First-principles data

compound, space group, case, lab value, functional, remark, result
orthorhombic Ti3Se, Cmcm, -, -, r2SCAN, -, nearest neighbours (Ti–Se) 2.57 Å
monoclinic Rh4Sn3Sb, Pm, -, -, r2SCAN, "metallic, and in good metals electrons carry most of the heat", bulk over shear modulus 2.76; longitudinal sound speed 4.52 km/s; transverse sound speed 2.24 km/s; mean sound speed 2.51 km/s; Debye temperature 282 K; minimum lattice thermal conductivity 0.71 W/(m K)
trigonal BiAlTaO6, P312, -, -, r2SCAN, -, "electrons per atom (filled shells, Bi 6s) 1.5; band centre from the Fermi level (filled shells, Bi 6s) -8.72 eV; electrons per atom (filled shells, Bi 6p) 1.1; band centre from the Fermi level (filled shells, Bi 6p) -4.80 eV; electrons per atom (filled shells, Al 3p) 0.6; band centre from the Fermi level (filled shells, Al 3p) -4.53 eV"
tetragonal BaY2In3, P4/mmm, -, -, r2SCAN, -, "electrons per atom (filled shells, Ba 5p) 5.9; band centre from the Fermi level (filled shells, Ba 5p) -14.18 eV; electrons per atom (filled shells, Y 4d) 2.1; band centre from the Fermi level (filled shells, Y 4d) -2.03 eV; electrons per atom (filled shells, In 5s) 1.3; band centre from the Fermi level (filled shells, In 5s) -5.51 eV"
hexagonal BaAgSb, P63/mmc, -, -, PET-OMat-S (machine-learned potential), -, bulk modulus 37 GPa
C3H10Mn2N2Se2, Cmc21, -, -, r2SCAN+rVV10 and HSE06, -, largest longitudinal e 0.30 C/m²; largest longitudinal d 8.6 pC/N; largest shear d 7.8 pC/N; size of hydrostatic d 5.4 pC/N; largest longitudinal g 174 mV m/N; largest thickness coupling k2 4.4 %
monoclinic BaFe2Se3, Pm, -, "BaFe2Se3 (Pnma): band gap = 0.25 eV (single crystal, 300 K, optical conductivity onset from reflectivity)", HSE06, -, calculated band gap 2.0 eV
YZrN2, R-3m, -, -, r2SCAN, -, bulk modulus 216 GPa
cubic HfNH, F-43m, -, -, rev-vdW-DF2, -, lowest optical phonon at the zone centre (negative if imaginary) 341.9 cm⁻¹
tetragonal Zr4AgIn5, P4/mmm, -, -, r2SCAN, -, colour CIELAB (L*) 76; colour CIELAB (a*) 1; colour CIELAB (b*) -1; colour CIELAB (C*) 2
orthorhombic Ca3VN3, Cmcm, "vacancy on the Ca sublattice (v_Ca), Wyckoff 4c, x = 0, y = 0.11, z = 0.25", -, r2SCAN with HSE06 band edges, further charges may be stable, emission width at 300 K (electron capture at charge -1) 0.29 eV
C6N2Se2S2Cl2, P21/c, -, -, r2SCAN+rVV10, -, hole mass (along a) 0.38 m_e; hole mass (along b) 1.6 m_e
RbKSnSe2S, P-1, -, -, HSE06, -, calculated least direct gap 2.99 eV; calculated band gap with spin-orbit coupling 2.86 eV; calculated least direct gap with spin-orbit coupling 2.92 eV
monoclinic La4Al6O15, C2/c, -, -, "an estimate of Ce³⁺'s light (PBEsol ΔSCF and a learned potential's force constants, scaled to measurement)", -, estimated energy of Ce³⁺'s 5d-4f emission 3.51 eV
triclinic Rb3NbF6, P-1, -, -, r2SCAN shifted to the HSE06 gap, -, refractive index at long wavelengths 1.47; electronic permittivity 2.17; refractive index at 589 nm 1.48; birefringence at long wavelengths 0.018; birefringence at 589 nm 0.020; onset of direct absorption at 1 per μm 4.69 eV
jarlite-type Na2Sr7Al6F34, -, -, -, r2SCAN, without LO-TO splitting, highest zone-center phonon 674 cm-1